At the r²SCAN level, CaRh$_6$Ge$_4$ (P$\bar{6}$m2, no. 187) shows an atomic volume of 15.4 Å³/atom.
According to GGA-PBEsol, Ba$_4$Sc$_4$AsP$_3$ (I4mm, no. 107) has an atomic volume of 30.8 Å³/atom.
According to r²SCAN, La$_3$GaO$_6$ (Cmc2$_1$, no. 36) (NSP calculation) has an atomic volume of 15.8 Å³/atom.
According to LDA+U, TiSnSi$_2$O$_8$ (Pmmm, no. 47) has an atomic volume of 9.6 Å³/atom.
At the SevenNet-l3i5 (machine-learned potential) level, Mg$_2$PbZnTe$_4$ (Pm, no. 6) shows an atomic volume of 35.9 Å³/atom.
At the r²SCAN level, Cu2HgSnS2Se2 (P1) shows an atomic volume of 23.0 Å³/atom.
In experiments on K3Cu3P2 (R-3m) at ambient pressure, the volume is 23.53 Å³/atom (diffraction). At the GGA-PBEsol level, K$_3$Cu$_3$P$_2$ (R$\bar{3}$m, no. 166) (at 1 GPa) shows an atomic volume of 21.8 Å³/atom.
Experiment gives SiO2 (P3221) a volume of 12.57 Å³/atom (diffraction). According to GGA-PBEsol, fluorite-type SiO2 (Fm-3m) has an atomic volume of 7.8 Å³/atom.
At the r²SCAN+rVV10 level, Cs$_3$Li$_2$ScBr$_8$ (P$\bar{3}$m1, no. 164) shows an atomic volume of 34.8 Å³/atom.
At the PET-OMAD-S (machine-learned potential) level, Cd$_3$Hg$_4$STe$_6$ (R3m, no. 160) shows an atomic volume of 33.0 Å³/atom.
At the r²SCAN level, Hf$_6$Os$_7$Al$_{16}$ (Fm$\bar{3}$m, no. 225) shows an atomic volume of 15.9 Å³/atom.
According to r²SCAN+rVV10, SrSnSeS (Pmm2, no. 25) has an atomic volume of 28.0 Å³/atom.
In the lab, Ca2NiN2 (I4/mmm) shows a volume of 15.56 Å³/atom (297 K, diffraction). At the r²SCAN level, Ca$_2$NiN$_2$ (C2/m, no. 12) shows an atomic volume of 15.0 Å³/atom.
At the r²SCAN level, a random alloy of Ge0.119Ti0.881O2 (P42/mnm) shows an atomic volume of 10.3 Å³/atom.
According to r²SCAN, NiRhF$_6$ (R$\bar{3}$, no. 148) has an atomic volume of 11.7 Å³/atom.
According to r²SCAN, ScAlTiO$_5$ (Pnma, no. 62) has an atomic volume of 11.3 Å³/atom.
According to HISS, Ni$_4$Sn$_5$Ge$_3$ (P$\bar{4}$3m, no. 215) (uniaxial strain ε = +2.4% along [001]) has an atomic volume of 18.1 Å³/atom.
According to SevenNet-0 (machine-learned potential), CuAu$_2$Zn$_3$ (P4/mmm, no. 123) has an atomic volume of 15.2 Å³/atom.
According to r²SCAN, PtAg$_3$ (P$\bar{6}$m2, no. 187) has an atomic volume of 16.6 Å³/atom.
At the r²SCAN level, CeRh$_2$P$_2$ (P4/nmm, no. 129) shows an atomic volume of 16.5 Å³/atom.
According to r²SCAN, LaMnAl$_{11}$ (C2/m, no. 12) has an atomic volume of 17.2 Å³/atom.
According to r²SCAN, Li2Ba2PuO6 (R-3m) has an atomic volume of 14.7 Å³/atom.
At the r²SCAN+rVV10 level, Zn2VN3 (Cmc21) shows an atomic volume of 11.4 Å³/atom.
At the r²SCAN level, InAlTe$_2$ (I4/mcm, no. 140) (C2/c symmetry prior to optimization) shows an atomic volume of 31.3 Å³/atom.